Simulation summary

Ca2LaVN4 [Pmn21] by r2SCAN → elastic constant (C11) 136 GPa, elastic constant (C12) 98.7 GPa, elastic constant (C13) 85.7 GPa, elastic constant (C22) 151 GPa, elastic constant (C23) 87.0 GPa, elastic constant (C33) 109 GPa
Au2Ga3Sr [C2/m, no. 12] by r2SCAN → states at the Fermi level per eV per atom of its element (Sr 4d) 0.42, states at the Fermi level per eV per atom of its element (Au 5d) 0.089, states at the Fermi level per eV per atom of its element (Ga 4s) 0.057, states at the Fermi level per eV per atom of its element (Ga 4p) 0.42
cubic O3SrTi, Zr-for-Sr substitution (ZrSr) by DD-RSH-CAM (remark: further charges may be stable; The perfect crystal gains by a distortion that a defect or a carrier set off in another calculation, so it is probably unstable at 0 K, and these numbers are for the undistorted form) → emission width at 300 K (hole capture at charge +1) 0.75 eV
Co3CuN [Pm-3m], (100) surface by r2SCAN → surface energy 2.02 J/m2
La3CuSiSe7 [P63], at 600 K by r2SCAN+rVV10 → median free path (heat carriers) 19 nm, median speed (heat carriers) 2.1 km/s, median lifetime (heat carriers) 9.1 ps
As2GeRh3Sc3 [P-62m, no. 189] by r2SCAN → reflectance (450 nm) 45 %, reflectance (550 nm) 43 %, reflectance (633 nm) 42 %, reflectance (650 nm) 43 %
Fe4Pd5 [I4/mmm, no. 139] by r2SCAN → density 10 g/cm³
IrTa [Cmcm, no. 63] by r2SCAN+rVV10 → volume 16.3 Å³/atom; vs measured: IrTa (Pmma): volume = 15.47 Å³/atom (diffraction)
WFe4Pt [F-43m] by HSE06 → calculated band gap 0.00 eV
Li2CaGeO4 [I-42m], N on O's site by r2SCAN with HSE06 band edges → zero phonon line (electron capture at charge 0) 3.35 eV, relaxation energy (electron capture at charge 0) 1.08 eV, mean phonon energy (electron capture at charge 0) 65 meV, lower bound on the Huang Rhys factor (electron capture at charge 0) 16.8, classical barrier to nonradiative capture (electron capture at charge 0) 1.18 eV, emission peak if radiative (electron capture at charge 0) 2.26 eV
Sr3Ag2Zn2P4 [P-3m1] by PET-OMat-S (machine-learned potential) → shear modulus (Hill average) 35.02 GPa, Young's modulus (Hill average) 87.40 GPa, elastic constant C11 119.8 GPa, elastic constant C12 41.60 GPa, elastic constant C13 29.09 GPa, elastic constant C33 88.98 GPa
F5LiTi [C2/c, no. 15], F interstitial (F_i) by r2SCAN with HSE06 band edges → transition level above valence band (+1/0) 1.77 eV, transition level below conduction band (+1/0) 4.60 eV, transition level above valence band (0/-1) 2.04 eV, transition level below conduction band (0/-1) 4.34 eV